Computed values

## rhombohedral Ni₃Ga₂Te₂ [R-3m, no. 166]
r2SCAN results
Ni-3d N(EF) per eV per Ni atom: 0.50
Ga-4s N(EF) per eV per Ga atom: 0.23
Ga-4p N(EF) per eV per Ga atom: 0.20
Te-5s N(EF) per eV per Te atom: 0.014
Te-5p N(EF) per eV per Te atom: 0.36

## CsLiSe [P4/nmm]
mTASK results
calculated minimum vertical band gap: 4.871 eV

## trigonal InGaAl₂Sb₄ [P3m1, no. 156]
HSE06 results
calculated minimum vertical band gap: 0.593 eV

## pyrochlore gadolinium stannate, +5.4% shear deformation between [110] and [001]
HSE06 results
maximum atom-resolved spin moment: 6.844 μ_B
measured: unstrained Gd2Sn2O7 (pyrochlore, Fd-3m): ordered moment = 6 μB (for Gd, 0.1 K, powder neutron diffraction)